Simulation summary

crystal & symmetry & case & expt. & functional & remark & result \\
\hline
YSc2In3Se6 & C2/m & - & - & B1WC & - & theoretical smallest direct gap 1.467 eV \\
Sn$_2$Al$_2$AgLiSe$_8$ & Imm2 & uniaxially strained by +1% along [001] & - & HSE06 & - & theoretical smallest direct gap 0.895 eV; median energy of the optical transitions 5.350 eV \\
AuCsO$_2$ & C2/m & - & - & RS-DDH & - & theoretical smallest direct gap 3.552 eV; median energy of the optical transitions 9.085 eV \\
BiInTe$_2$ & R3m & - & - & vdW-DF3-opt2 & - & theoretical smallest direct gap 0.558 eV \\
ordered Mg$_{0.5}$Hg$_{0.5}$O & R-3m & at 4 GPa & - & DD-r2SCANH & - & theoretical smallest direct gap 4.175 eV \\
Hg2Mg4SeTe5 & P3m1 & - & - & HSE06 & - & theoretical smallest direct gap 0.698 eV \\
AlGa$_2$Y$_2$N$_5$ & R3m & - & - & revPBE0 & - & theoretical smallest direct gap 3.360 eV \\
Co$_5$V$_4$Sb$_5$ & I-4 & (100) biaxial strain, ε = +1% & - & HSE06 & - & theoretical smallest direct gap 1.688 eV \\
C$_5$H$_8$F$_4$N$_2$O & C2/c & at 1 GPa & - & DD-RSH-CAM & - & theoretical smallest direct gap 9.908 eV \\
NaNbO3 & P4mm & - & NaNbO3 (Pbcm): smallest direct gap = 4.45 eV (295 K, spectroscopic ellipsometry) & HSE06 & - & theoretical smallest direct gap 4.079 eV \\
ZnMgGe$_2$As$_4$ & I-4 & - & - & HSE12s & - & theoretical smallest direct gap 1.245 eV \\
Y2VSbO8 & I-4m2 & on the lattice of Y2VAsO8 & - & HSE06 & - & theoretical smallest direct gap 5.353 eV \\
NaCuGaBO4 & I-4 & on the lattice of CuAgGaBO4 & - & HSE06 & - & theoretical smallest direct gap 2.647 eV \\
CS2 & P42/mnm & at 6 GPa & - & HISS & - & theoretical smallest direct gap 3.312 eV \\
GaIn$_3$Te$_2$Se$_2$ & R3m & (0001) biaxial strain, ε = +2.4% & - & HSE06+D3 & - & theoretical smallest direct gap 0.414 eV; energy relative to the unstrained cell 8.594 meV/atom; mean in-plane stress, positive in tension 1.711 GPa \\
Ba2UCdO6 & Fm-3m & - & - & CAM-B3LYP & - & theoretical smallest direct gap 7.120 eV \\
In$_3$NaSb$_2$Te$_2$ & P-4m2 & in the unit cell of AgIn$_3$Sb$_2$Te$_2$ & - & PBEsol & - & theoretical smallest direct gap 0.279 eV \\
SnLi$_2$S$_2$Se & Cmc2$_1$ & - & - & HSE06 & - & theoretical smallest direct gap 3.166 eV; hole mass (harmonic mean over directions) 0.727 m_e \\
SnCdCu$_2$SSe$_3$ & Cm & uniaxially strained by +3% along [010] & - & HISS & - & theoretical smallest direct gap 1.260 eV; energy relative to the unstrained cell 4.774 meV/atom; uniaxial stress, positive in tension 2.163 GPa \\
SnMg$_4$Se$_5$ & R-3m & - & - & WC & - & theoretical smallest direct gap 1.480 eV \\
CdPb2SnS4 & C2/m & - & - & TM & - & theoretical smallest direct gap 0.565 eV \\
Zn$_3$Hg$_2$MgTe$_6$ & P3m1 & (10-10) biaxial strain, ε = -3.6% & - & HSEsol & - & theoretical smallest direct gap 1.004 eV \\
Li7TaO6 & R3 & - & - & WC & - & theoretical smallest direct gap 4.592 eV \\
B$_2$PSb & I-42d & - & - & vdW-DF2 & - & theoretical smallest direct gap 1.328 eV \\
CaLi$_2$I$_4$ & C2/m & - & - & LDA (VWN) & - & theoretical smallest direct gap 3.764 eV \\
ZrAgGa & F-43m & - & - & PBEsol & doubtful: the gap is so narrow that the bands may be crossed or inverted & theoretical smallest direct gap 0.023 eV \\
SrPbHf2O6 & Imm2 & - & - & PBEsol & - & theoretical smallest direct gap 3.607 eV \\
AsSe & P2$_1$/c & uniaxial ε_[010] = +2%, ε$_⊥$ = 0 & - & HSE06+D3(BJ) & - & theoretical smallest direct gap 2.282 eV \\
C10H5Cl2NO2 & P-1 & at 1 GPa & - & PBE0 & - & theoretical smallest direct gap 4.561 eV \\
HfSn3S7Se & P3m1 & - & - & LDA & - & theoretical smallest direct gap 1.156 eV \\
LiCsGeF$_6$ & P312 & - & - & r2SCAN+D3(BJ)-ATM & - & theoretical smallest direct gap 7.267 eV \\
C$_4$H$_6$ & C2/m & (001) biaxial strain, ε = -2.25% & - & HSE06+D3(BJ) & - & theoretical smallest direct gap 6.186 eV \\